compound; method; Debye temp. [K]; measured
layered perovskite RuSr2O4; r²SCAN0; 516; Debye temperature = 410 K (calorimetric, T^3 term of the specific heat)